Computed values

Crystal	Space group	Case	Theory	Remark	Result
V3Rh3Pd2	Pmmm	-	r2SCAN meta-GGA	-	states at the Fermi level per eV per atom of its element (V 3d) 1.11; states at the Fermi level per eV per atom of its element (Rh 4d) 0.57; states at the Fermi level per eV per atom of its element (Pd 4d) 0.27
CaHgSi	F-43m, #216	temperature: 300	r2SCAN+rVV10	-	share of the heat-carrying phonons' scattering that is by four-phonon collisions in r2SCAN with dispersion forces at 300 K 50 %; free path beyond which half of the heat is carried at 300 K by the Boltzmann equation in r2SCAN 25.0 nm
Dy3NiGaS7	P63	-	r2SCAN shifted to the HSE06 gap	4f levels left out	onset of direct absorption at 1 per μm 2.97 eV; computed onset above band gap 0.12 eV; onset of direct absorption at 10 per μm 3.08 eV; direct absorption at 589 nm 0.00 per μm; efficiency of an ideal solar cell 0.5 μm thick by direct absorption 4.7 %
Ba₇Cu₃H₁₇	P31c, #159	-	r2SCAN meta-GGA	-	shear modulus 16.4 GPa; Young's modulus 42.1 GPa; Poisson ratio 0.28; density 4.34 g/cm³; hydrostatic bulk modulus 32.0 GPa; universal anisotropy index 0.12
C₇H₄ClFO	P2₁/c, #14	-	r2SCAN+rVV10	-	energy above hull 266 meV/atom; cohesive energy 5.20 eV/atom; density 1.68 g/cm³
CrMn₂FeN	P4/mmm, #123	-	r2SCAN meta-GGA	-	quadrupole coupling size (Mn) 45.3 MHz; highest NQR line (Mn) 13.5 MHz; field gradient Vzz (Fe) -7.70 ×10²¹ V/m²; field gradient's asymmetry (Fe) 0.00; field gradient Vzz (N) -2.01 ×10²¹ V/m²; field gradient's asymmetry (N) 0.00
Ba₂Mg₃Pd₂	C2/m, #12	-	r2SCAN meta-GGA	-	field gradient Vzz (Ba) -9.58 ×10²¹ V/m²; field gradient's asymmetry (Ba) 0.42; quadrupole coupling size (Ba) 54.7 MHz; highest NQR line (Ba) 28.1 MHz; field gradient Vzz (Pd) 7.37 ×10²¹ V/m²; field gradient's asymmetry (Pd) 0.87
ordered Ta₀.₅Nb₀.₅P	Pmm2, #25	-	GGA-PBEsol	-	density of states within about 0.2 eV of the Fermi level 0.109 states/eV per atom
Ba2PtCuBi2	P-6m2	-	PET-MAD-S 1.6 (machine-learned potential)	-	bulk modulus 49 GPa
RbNaPaS₃	P2₁/m, #11	-	r2SCAN+rVV10	-	electrons per atom (filled shells, Rb 4p) 6.0; band centre from the valence band top (filled shells, Rb 4p) -11.89 eV; electrons per atom (filled shells, Pa 6d) 2.4; electrons per atom (filled shells, Pa 5f) 1.8; band centre from the valence band top (filled shells, Pa 5f) -1.29 eV; electrons per atom (filled shells, S 3p) 4.8
Mg2Mn12P7	P-6	-	r2SCAN meta-GGA	-	nearest neighbours (Mn–P) 2.29 Å; nearest neighbours (Mg–P) 2.79 Å
PaPuSe₄	P4/mmm, #123	-	r2SCAN+rVV10	-	sizes of spin moments (with spin-orbit coupling, Pa) 0.15 μB; sizes of spin moments (with spin-orbit coupling, Pu) 4.59 μB; net spin moment (with spin-orbit coupling) 4.80 μB per formula unit
Sr₂Rh₂Cu₃	C2/m, #12	-	r2SCAN meta-GGA	-	energy of formation -0.16 eV/atom
Ba2HfSe2S2	I4/mmm	S vacancy, in the growth that favours it most	r2SCAN+rVV10 with HSE06 band edges	further charges may be stable	formation energy with Fermi level in mid gap -0.24 eV
ordered Cd₀.₂₅Hg₀.₂₅Zn₀.₅S	R3m, #160	-3% axial strain in the [11-20] direction	r2SCAN meta-GGA	-	lowest optical phonon at the zone centre (negative if imaginary) 23.34 cm⁻¹
KSrAsO₄·8H₂O	I4₁md, #109	mobile electrons	r2SCAN+SOC	-	Seebeck coefficient at 300 K (doping 1e+18 per cm³) -415 μV/K; Seebeck coefficient at 300 K (doping 1e+19 per cm³) -223 μV/K; Seebeck coefficient at 300 K (doping 1e+20 per cm³) -74 μV/K
Ba₂Bi₂O₅	P2₁/c, #14	(011) slab, Bi-terminated, with O beneath	r2SCAN meta-GGA	-	outer atoms move out from slab middle (Bi) -0.05 Å
Sn₂ReMoS₈	P3m1, #156	-	WC	doubtful: it includes the strain energy of another functional's geometry	energy of formation -0.32 eV/atom
C₈H₁₁N₃O₆S	P-1, #2	-	r2SCAN+rVV10 shifted to the HSE06 gap	-	refractive index at long wavelengths 1.70; electronic permittivity 2.90; refractive index at 589 nm 1.74; birefringence at long wavelengths 0.241; birefringence at 589 nm 0.277; Abbe number 25
Cu₂HgSnTe₂Se₂	C2, #5	Al_{Sn}	HSE06 hybrid DFT	-	transition level above valence band (0/-1) 0.04 eV; transition level below conduction band (0/-1) 0.33 eV
V2PdPt	Cmmm	-	r2SCAN meta-GGA	-	elastic constant (C11) 375 GPa; elastic constant (C12) 148 GPa; elastic constant (C13) 27.0 GPa; elastic constant (C22) 338 GPa; elastic constant (C23) 150 GPa; elastic constant (C33) 382 GPa
Ba₂Mg₃Ag₂	C2/m, #12	-	r2SCAN meta-GGA	-	resistivity times mean free path along worst axis 31.1 ×10⁻¹⁶ Ω m²
CaPbTeO₆	P312, #149	-	GGA-PBEsol	-	energy of formation -1.59 eV/atom
VAt2	P-3m1	-	r2SCAN+rVV10 shifted to the HSE06 gap	-	refractive index at long wavelengths 2.27; electronic permittivity 5.14; refractive index at 589 nm 2.36; birefringence at long wavelengths 0.086; birefringence at 589 nm 0.105; Abbe number 18
Hf3C2N	P-3m1	pH: 7	a Pourbaix diagram (r2SCAN, with tabulated energies of ions and oxides)	-	driving force to decompose in water at pH 7 and 1.23 V 5.85 eV per atom; share of its atoms other than O and H that dissolve or leave as gas at pH 7 and 1.23 V 50 %; volume of the solids with oxygen that it turns into at pH 7 and 1.23 V, over its own 1.4
Sr₃In₄Pb	Cmcm, #63	-	HSE06+SOC	-	undoped Seebeck coefficient (300 K) 2 μV/K; undoped Seebeck coefficient (600 K) 3 μV/K; undoped Seebeck coefficient (900 K) 4 μV/K
BaBi₆O₄(PO₄)₄	P-1, #2	-	r2SCAN shifted to the HSE06 gap	-	onset of direct absorption at 1 per μm 5.01 eV; computed onset above band gap 0.12 eV; onset of direct absorption at 10 per μm 5.25 eV; direct absorption at 589 nm 0.00 per μm; efficiency of an ideal solar cell 0.5 μm thick by direct absorption 0.0 %
jeppeite (K₂Ti₆O₁₃)	-	-	PBE0	-	lattice constant a 15.646 Å; lattice constant b 3.776 Å; lattice constant c 9.110 Å; cell angle β 100.09 degrees
AlIrF₆	R-3, #148	-	GGA-PBEsol	-	static permittivity 4.8
TiCu3	Pmmn	at 300 K	r2SCAN meta-GGA	-	cubic forces at classical thermal displacements percent of harmonic 17; four phonon percent of heat carrying phonons scattering 10; tunnelling percent of conductivity 4
Ag₂Cu₂O₃	I4₁/amd, #141	at a pressure of 6 GPa	r2SCAN meta-GGA	-	change in volume -4.473 %
C₅H₁₁Cl₂O₃V	P-1, #2	-	r2SCAN+rVV10 shifted to the HSE06 gap	-	onset of direct absorption at 1 per μm 3.54 eV; computed onset above band gap 0.00 eV; onset of direct absorption at 10 per μm 3.90 eV; direct absorption at 589 nm 0.00 per μm; efficiency of an ideal solar cell 0.5 μm thick by direct absorption 1.0 %